Calculated properties

Compound; Space group; System; Functional; Remark; Result; experimental value
Sr2RhZrO6; Fm-3m; -; r²SCAN; -; "reflectivity (450 nm) 15 %; reflectivity (550 nm) 15 %; reflectivity (633 nm) 14 %; reflectivity (650 nm) 13 %"; -
BiNb₃(PO₄)₆; R3; -; r²SCAN; -; stiffness matrix element C15 1.3 GPa; -
SrMo₃O₆(PO₄)₂; P2₁/m; calculated at 600 K; r2SCAN+U; -; "lattice thermal conductivity κL for 100 nm grains 1.1 W/m-K; isochoric heat capacity Cv 2.75 MJ/(m³ K)"; -
Ba4PdO6; R-3c; -; the study of doping limits (r2SCAN, against HSE06's band edges); -; p-type doping limit above the VBM 0.17 eV; -
monoclinic molybdenum dioxide (101̄) with a cubic cobalt monosilicide (110) overlayer; -; -; r2SCAN+rVV10; -; "separation work 1.54 J m-2; shortest distance across the interface 1.67 Å; contact potential difference 0.263 eV"; -
parawollastonite (calcium metasilicate); P2₁/c; Li replacing Ca (Li(Ca)), crystallographic site 4e, x/a = 0.03, y/b = 0.12, z/c = 0.25; r2SCAN with HSE06 band edges; further charges may be stable; photoluminescence linewidth at 300 K for recombination of a conduction-band electron with the defect in charge state 0 0.79 eV; -
BaPtAl4Ge2; R-3m; -; r²SCAN; -; "optical absorption per unit volume of a small spherical particle in water between 400 and 700 nm 15 μm²/μm³; optical absorption per unit volume of a small spherical particle in water between 700 and 1350 nm 7.3 μm²/μm³"; -
In2B4PSb5; Cm; -; r²SCAN; -; average volume per atom 21.8 Å³ per atom; -
VPt₃ contact to diamond(110); -; -; r2SCAN with HSE06 band edges; this method failed its lab check; "n-type barrier height 4.14 eV; p-type barrier height 1.16 eV"; -
G-phase MnAl₁₂; -; -; r²SCAN; -; total magnetic moment per atom 0.00 μ_B/atom; -
K₂TeOF₄; Cmcm; -; GW (G₀W₀@r2SCAN); -; theoretical VBM–CBM gap 8.41 eV; -
spinel Co₂MnS₄; -; calculated at 600 K; r²SCAN; -; "lattice thermal conductivity 11 W/m-K; phonon thermal conductivity of the isotopically pure crystal 11 W/m-K; lattice thermal conductivity κL for 100 nm grains 6.8 W/m-K; lattice thermal diffusivity αL 4.4 mm²/s; isochoric heat capacity Cv 2.49 MJ/(m³ K); heat-capacity-weighted anharmonic linewidth (% of frequency) 1.0"; -
La₃GaP₄; P2₁/m; -; r2SCAN+rVV10; -; ΔHf -1.43 eV/atom; -
ZrSnF₆; P2/c; (011) slab, F termination above F and ZrF, from the bulk band edges; r2SCAN+rVV10; -; surface ionization potential 7.51 eV; -
ScRhCoSi2; I-4m2; -; PBEsol; doubtful: it relaxed to a cell whose proportions differ from the given one's by over 8%; electronic DOS in a window of about ±0.4 eV centered on the Fermi energy 0.495 states/eV per atom; -
Bi3O4Cl; C2/c; -; LAK; -; average volume per atom 19.9 Å³ per atom; volume 18.66 Å³/atom (293 K, diffraction)